First-principles data

According to vdW-DF-C09, LiBiSe2 (R-3m) has a calculated band gap of 1.0 eV.
According to HSE, tetragonal RbNaAu2 (I4/mcm, No. 140) has a calculated band gap of 0.6 eV.
According to HSE06+D3, monoclinic As2Se2S (P21/c, No. 14) has a calculated band gap of 1.8 eV. Experimentally, As2Se2S (amorphous) has an optical gap of 1.62 eV (298 K, glass; edge at 15% transmission, 0.178 cm thick (absorption about 8 cm-1), optical transmission).
At the GW (G0W0@PBE) level, cubic lithium oxide (Fm-3m, No. 225) (under biaxial strain of +2% in the (001) plane) shows a calculated band gap of 7.1 eV. When unstrained Li2O (Fm-3m) is measured, the band gap is 8.0 eV (single crystal).
At the PBE0 level, zinc blende mercury selenide (under 6 GPa pressure) (remark: doubtful: the k-mesh, or the interpolation on it, may be too coarse) shows a calculated band gap of 0.6 eV. In experiments on HgSe (F-43m) at ambient pressure, the band gap is 0.0 eV (zero-gap material).
At the BLYP level, orthorhombic Zr2VRu3Si3 (Amm2, No. 38) (under biaxial strain of +1% in the (001) plane) shows a calculated band gap of 0.0 eV.
According to HSE, monoclinic Cs2NiSbP (P21/m, No. 11) has a calculated band gap of 1.4 eV.
At the r²SCAN level, Ce4ZrO10 (R-3m) shows a calculated band gap of 2.0 eV.
At the r²SCAN level, orthorhombic lithium metathiogermanate (Fdd2, No. 43) shows a calculated band gap of 2.8 eV.
According to r²SCAN+rVV10, rhombohedral lithium hexahydroxoplatinate(IV) (R-3, No. 148) has a calculated band gap of 3.2 eV.
At the r²SCAN level, orthorhombic BaAg4As2 (Cmmm, No. 65) (without spin polarization) shows a calculated band gap of 0.0 eV.
According to LDA, rhombohedral calcium nitride hydride (R-3m, No. 166) (at the lattice parameters of Sr2NH) has a calculated band gap of 2.2 eV.
At the HSE level, Ag2TaNbO6 (P21) shows a calculated band gap of 3.3 eV.
At the HSE level, trigonal Li2SnN2 (P-3m1, No. 164) shows a calculated band gap of 3.2 eV.
At the WC level, orthorhombic CoPtGeSi (Pmm2, No. 25) shows a calculated band gap of 0.0 eV.
At the HSE level, Mg7H12F2 (Cm) shows a calculated band gap of 5.8 eV.
According to LDA, In2GaAlAs4 (P-42m) has a calculated band gap of 0.3 eV.
According to HSE, hexagonal CdZnSe2 (P63mc, No. 186) has a calculated band gap of 1.4 eV. As measured, CdZnSe2 (alloy, F-43m) has a band gap of 2.1 eV (experimental value quoted from Adachi's 2009 compilation).
According to DD-r²SCANH with spin-orbit coupling, In2Se3 (Cc) has a calculated band gap of 1.7 eV. As measured, In2Se3 (α) has a band gap of 1.2 eV.
At the GW (G0W0@PBE) level, 3C-SiC (F-43m) (at 6 GPa) shows a calculated band gap of 2.1 eV. When SiC (3C, F-43m) at ambient pressure is measured, the band gap is 2.2 eV (bulk).
According to GGA-PBE, tetragonal NbTiMo (I4mm, No. 107) has a calculated band gap of 0.0 eV.
According to HSE, Rb2PtI4Cl2 (I4/mmm) has a calculated band gap of 1.5 eV.
At the GGA-PBEsol level, tetragonal ScAg2 (I4/mmm, No. 139) (at the lattice parameters of ScCu2) shows a calculated band gap of 0.0 eV.
According to GGA-PBEsol, C15 SrIr2 has a calculated band gap of 0.0 eV. In the lab, it shows a band gap of 0 eV (a metal, no gap).
At the HSE level, δ-TiH2 (Fm-3m) shows a calculated band gap of 0.0 eV. Experiment gives TiH2 (Fm-3m) a band gap of 0 eV (metallic, no gap).
According to PBE0@PBE, wurtzite AlN (P63mc) (at 6 GPa) has a calculated band gap of 6.4 eV. Measurements on AlN (wurtzite, P63mc) at ambient pressure find a band gap of 6.28 eV (300 K).
At the HSE level, tetragonal Cs2BiClF4 (P4/mmm, No. 123) shows a calculated band gap of 4.6 eV.
At the HSE06@PBE level, stishovite (silica) (-2.4% [110] uniaxial strain) shows a calculated band gap of 7.7 eV. In experiments on unstrained SiO2 (P42/mnm), the optical gap is 8.75 eV (single crystal, 290 K, optical absorption threshold).
According to HSE, orthorhombic copper zinc silicon selenide (Pmn21, No. 31) has a calculated band gap of 1.7 eV. In experiments on Cu2ZnSiSe4 (Pmn21), the band gap is 2.2 eV (wurtz-stannite, indirect, E parallel to c, extrapolated to 0 K).
At the GGA-PBEsol level, tetragonal Ta4SiP (P4/mcc, No. 124) shows a calculated band gap of 0.0 eV.
According to LDA (VWN), monoclinic WMo3 (P2/m, No. 10) has a calculated band gap of 0.0 eV.
At the HSE06@PBE level, trigonal ZrSnS4 (P-3m1, No. 164) shows a calculated band gap of 1.8 eV.